DFT results

Task: estimate the r2SCAN result for tetragonal Y2MgZn7 [No. 115].
Answer: elastic stiffness constant C11 83.8 GPa, elastic stiffness constant C12 80.7 GPa, elastic stiffness constant C13 61.2 GPa, elastic stiffness constant C33 110 GPa, elastic stiffness constant C44 46.6 GPa and elastic stiffness constant C66 46.5 GPa

Q: What does r2SCAN give for orthorhombic Sc3SiC [No. 63]?
A: The absorptive part of the interband relative permittivity at 3 eV is 11 and the absorptive part of the interband relative permittivity at 5 eV is 7.8.

Task: estimate the r2SCAN result for BiSb2AsO6 [P-1].
Answer: crystallographic density Dx 5.75 g/cm³, energy relative to competing phases 38 meV/atom and cohesion energy 4.07 eV/atom

Q: What does PET-OMAD-S (machine-learned potential) give for rhombohedral MoAl5 [No. 167]?
A: The average volume per atom is 15 Å³ per atom.
In experiments on MoAl5 (R-3c), the volume is 15.47 Å³/atom (diffraction).